Computed values

Task: estimate the r²SCAN result for Na₃Y₃IrO₈ (R-3m, rhombohedral).
Answer: average volume per atom 13.9 A^3/atom

Task: estimate the PET-OMat-S (machine-learned potential) result for RbAuC₂ (P4/mmm, tetragonal).
Answer: average volume per atom 27.8 A^3/atom

Task: estimate the vdW-DF3-opt2 result for Cs₂Cl (P4/mmm, tetragonal).
Answer: average volume per atom 59.8 A^3/atom

Q: What does HSE06+D3(BJ) give for TaW₃S₄Se₄ (Imm2, orthorhombic) ((010) biaxial strain, ε = -0.8%)?
A: The average volume per atom is 18.0 A^3/atom.

Task: estimate the r²SCAN+D3(BJ) result for CdAl₂SnO₆ (P-3m1, trigonal) ((0001) biaxial strain, ε = +2%).
Answer: average volume per atom 11.3 A^3/atom

Task: estimate the r²SCAN result for La2NiN3 (Immm).
Answer: average volume per atom 14.7 A^3/atom

Q: What does r²SCAN+rVV10 give for NpCl₄ (neptunium tetrachloride) (C2/m, monoclinic)?
A: The average volume per atom is 26.7 A^3/atom.
In experiments on NpCl4 (I41/amd), the volume is 25.38 Å³/atom (diffraction).

Q: What does r²SCAN give for CuIn5S8 (P-42m)?
A: The average volume per atom is 24.9 A^3/atom.